DFT results

r²SCAN+rVV10 predicts that LiNO2·H2O [P21/c] has an isochoric specific heat at 298 K of 1.39 J/(g K).
r²SCAN+rVV10 predicts that tetradymite-type Sb2Te2Se has a mean electron effective mass of 0.12 m_e.
OFR2 predicts that B4NAsSb2 [P3m1] (remark: doubtful: it includes the strain energy of another functional's geometry) has a formation energy of 0.48 eV/atom.
HSE06 gives the complex formed by a fluorine interstitial and sulfur at the oxygen position in monoclinic hafnium oxide (remark: S_O–F_i(+5) can rearrange into a lower defect; the host may rearrange around S_O–F_i(+5); S_O–F_i(+5) may not be converged; S_O–F_i can rearrange into a lower defect; the host may rearrange around S_O(+6); S_O(+6) may not be converged; F_i can rearrange into a lower defect) a binding energy (positive if they attract) (S_O(+6) + F_i(-1) → S_O–F_i(+5)) of 2.89 eV.
r²SCAN gives CuAuGa2O4 [P-6m2] an elastic constant (C11) of 265 GPa, an elastic constant (C12) of 100 GPa, an elastic constant (C13) of 109 GPa, an elastic constant (C33) of 487 GPa and an elastic constant (C44) of 30.0 GPa.
HSE06 predicts that LiNbO3-type lithium tantalate has a net magnetic moment of 0.00 μB/atom.
AM05 predicts that Ti2AlC [R-3m] has a density of states within about 0.2 eV of the Fermi level of 0.375 states/eV per atom and a mean Fermi velocity of 3.926 10⁵ m/s.
HSE03 predicts that Co2CrGaO6 [R3] (+1.6% biaxial strain in the (0001) plane) has an onset of strong absorption (10 per μm) of 2.713 eV, a reflectance at 589 nm of 31.76 %, a refractive index at 589 nm of 3.582, an extinction coefficient at 589 nm of 0.000, a refractive index at 193 nm of 2.376 and an extinction coefficient at 193 nm of 1.379.
r²SCAN gives Fe4Ru7PdSn4 [P-43m] a net magnetic moment of 1.14 μB/atom.
r²SCAN predicts that Ca2CuIn [Pmmn] has a volume of 26.2 Å³/atom.
EAM (force field) predicts that bcc sodium has a volume of 39.5 Å³/atom. When it is measured, the volume is 39.49 Å³/atom (293 K, diffraction).
r²SCAN+rVV10 gives Mg2Hf2Te4IBr3 [P3m1] a density of 5.90 g/cm³, an energy above competing phases of 17 meV/atom and a cohesive energy of 4.01 eV/atom.
r²SCAN gives Ta2BSb [P6_3/mmc] a plasma frequency of 3.16 eV, a rms Fermi velocity of 4.77 ×10⁵ m/s, a resistivity times mean free path of 24.9 ×10⁻¹⁶ Ω m², a lowest plasma frequency of 2.84 eV, a highest plasma frequency of 3.73 eV and a resistivity times mean free path along best axis of 17.7 ×10⁻¹⁶ Ω m².
GGA-PBEsol gives V5Ge [Cmmm] a lowest optical phonon at the zone centre (negative if imaginary) of 124.0 cm⁻¹.
r²SCAN gives LaCuAl2 [Cmcm] an elastic constant (C44) of 61.3 GPa, an elastic constant (C55) of 42.9 GPa and an elastic constant (C66) of 54.0 GPa.
r²SCAN predicts that the (010) surface of CsZnScTe3 [Cmcm] has a surface ionization energy of 2.30 eV.
r²SCAN predicts that NaMn4N4 [I4/m] has a volume of 10.8 Å³/atom.
r²SCAN predicts that HfZr2Fe2Pd2As4 [Pm] has a formation energy of -0.76 eV/atom.
r²SCAN gives Ba6Pd2Ag [P-31m] a reflectance (450 nm) of 32 %, a reflectance (550 nm) of 47 %, a reflectance (633 nm) of 60 % and a reflectance (650 nm) of 60 %.
r²SCAN+rVV10 with HSE06 band edges gives Fm-3m CaSe(100) covered by P6_3/mmc Ta4AlC3(0001) (remark: this method failed a lab check: a barrier's change between two metals on one substrate) an electron barrier of 0.264 eV and a hole barrier of 2.58 eV.
r²SCAN+rVV10 gives C4H5LiO2 [C2/c] a field gradient Vzz (Li) of 0.097 ×10²¹ V/m², a field gradient's asymmetry (Li) of 0.29, a quadrupole coupling size (Li) of 0.094 MHz and a highest NQR line (Li) of 0.048 MHz.
r²SCAN predicts that Ca5MgZn4 [P4/mmm] has a colour CIELAB (L*) of 80, a colour CIELAB (a*) of 0.00, a colour CIELAB (b*) of 0.00 and a colour CIELAB (C*) of 1.
PBEsol+DMFT predicts that Co2Ni4CuPt3 [C2] has a largest lasting moment of a d shell in the paramagnet of 1.533 μB, a largest instantaneous moment of a d shell of 1.875 μB and a mass enhancement of the quasiparticles of 2.750.
r²SCAN + SOC gives C15H10N2O2S [Cc] a valence spin splitting of 0.00 meV and a conduction spin splitting of 0.00 meV.
r²SCAN+rVV10 predicts that CaIn [I4/mmm] has a shear modulus of 25 GPa and a Young's modulus of 62 GPa.
r²SCAN predicts that Rh2TiAl [Fm-3m] has a volume of 14.0 Å³/atom.
r²SCAN+rVV10 predicts that AgBi4Te7 [P-3m1] has a field gradient Vzz (Ag) of 0.96 ×10²¹ V/m² and a field gradient's asymmetry (Ag) of 0.00.
r²SCAN+rVV10 predicts that BaSiAs2 [I-42d] (at 600 K) has a cubic forces at classical thermal displacements percent of harmonic of 26, a four phonon percent of heat carrying phonons scattering of 15 and a tunnelling percent of conductivity of 16.
r²SCAN with HSE06 band edges gives fluorine at the selenium position in scandium(III) selenide [Fddd] (site 32h at 0.12 0.37 0.21, in the growth that favours it most) (remark: further charges may be stable) a formation energy with Fermi level at valence band top (charge +1) of -0.23 eV and a formation energy with Fermi level at valence band top (charge 0) of 1.21 eV.
r²SCAN+rVV10 predicts that Ba2SbI [R-3m] has a formation energy of -1.67 eV/atom.
r²SCAN+rVV10 with HSE06 band edges predicts that aluminum at the titanium position in Ba4TiSb4 [P4_2/nmc] (remark: further charges may be stable) has a transition level above valence band (0/-1) of 0.12 eV and a transition level below conduction band (0/-1) of 0.96 eV.
r²SCAN+U+rVV10 gives KAgNiCl6 [P312] an electron density of states mass of 12 m_e, an effective density of conduction states at 300 K of 1.1e+21 per cm³, a distance to the next conduction band of its spin of 0.05 eV, a hole mass of 6.6 m_e, a hole density of states mass of 13 m_e and an effective density of valence states at 300 K of 1.2e+21 per cm³.